Computed values

Compound	Space group	Case	experiment	Method	Remark	CBM effective mass [m_0]
Li2CN2	I4/mmm, No. 139	+2% uniaxial strain parallel to [001]	-	GGA-PBEsol	-	0.71
BeTe	F-43m	-	-	GGA-PBEsol	-	0.34
Cs2PbSe3 (cesium lead selenide)	C2/m, No. 12	-	-	r²SCAN	doubtful	1.81
Sr2ZrTiO6 (strontium zirconium titanium oxide)	P4/mmm, No. 123	-	-	GGA-PBEsol	-	0.61
ZnGa2GeO6	R3, No. 146	-	-	r²SCAN	-	0.26
cubic ZnIn2S4	Fd-3m, No. 227	fixed CdIn2S4 cell	-	GGA-PBEsol	-	0.09
wurtzite ZnS	P63mc	at 5 GPa	ZnS (P63mc) at ambient pressure: electron mass 0.28 m_e (experimental value quoted from Madelung's 1992 compilation)	GGA-PBE	-	0.19
8H-SiC	-	-3% uniaxial strain parallel to [0001]	unstrained SiC (phase not stated): electron mass 0.6 m_e	GFN1-xTB (tight binding)	-	0.54
ScGaAlN3 (scandium gallium aluminum nitride)	P3m1, No. 156	fixed ScInAlN3 cell	-	GGA-PBE	-	0.47
wurtzite BeO	P63mc, No. 186	-	-	LDA (VWN)	-	0.62
rock salt LiCl	Fm-3m, No. 225	-	-	WC	-	0.43
GeC	R-3m, No. 166	-	-	GFN1-xTB (tight binding)	-	0.15
HgBeS2 (mercury beryllium sulfide)	R3m, No. 160	-	-	GGA-PBEsol	-	0.14
h-ScN	P63/mmc	-	-	BLYP	-	0.41
HfSiC2	P3m1	-0.8% biaxial strain in the (0001) plane	-	revPBE	-	0.39
LiCa4Sb2N	I-4m2, No. 119	-	-	r2SCAN, without spin-orbit coupling	-	0.40
zinc-blende GaAs	F-43m	at 6 GPa	GaAs (zinc blende, F-43m) at ambient pressure: electron mass 0.067 m_e (0 K)	GGA-PBEsol	-	0.05
Sc3Al2InN6 (scandium aluminum indium nitride)	Pmm2, No. 25	-	-	GGA-PBEsol	-	0.41
InGaSe2 (indium gallium selenide)	R3m, No. 160	-	-	DFT-LDA	doubtful: the gap is so narrow that the bands may be inverted	0.06
Y2InCu3O6 (yttrium indium copper oxide)	C2/m, No. 12	-	-	PBEsol+U	-	0.67
YAuO2 (yttrium gold oxide)	P63/mmc, No. 194	carriers: electrons	-	HSE06 with spin-orbit coupling where it matters	-	0.43
MgPb3O4 (magnesium lead oxide)	P4mm, No. 99	-	-	rev-vdW-DF2	-	0.46
cubic SrF2	-	+0.75% isotropic strain within the (110) plane	-	WC	-	0.51
NaN3 (sodium nitride)	R-3m, No. 166	-	-	GGA-PBEsol	-	1.48
CaPb3Te4 (calcium lead telluride)	Pm-3m, No. 221	-	-	PW91	-	0.14
GaAl2N3 (gallium aluminum nitride)	I4/mmm, No. 139	-	-	r²SCAN	-	0.49
antifluorite Na2S	-	under an applied pressure of 8 GPa	-	LDA (VWN)	-	0.28
ZrO2 (zirconium oxide)	P42/nmc, No. 137	+2% uniaxial strain parallel to [110]	-	GGA-PBE	-	0.79
ScInAl2N4 (scandium indium aluminum nitride)	P4mm, No. 99	-	-	GGA-PBEsol	doubtful	0.27
Ga2AlN3	I-4m2	on the lattice of In2AlN3	-	GGA-PBEsol	-	0.11
O3-NaRhO2	R-3m	-1.5% biaxial strain in the (0001) plane	-	revPBE	-	0.86
CsRbGeF6	F-43m, No. 216	-	-	GGA-PBE	-	0.68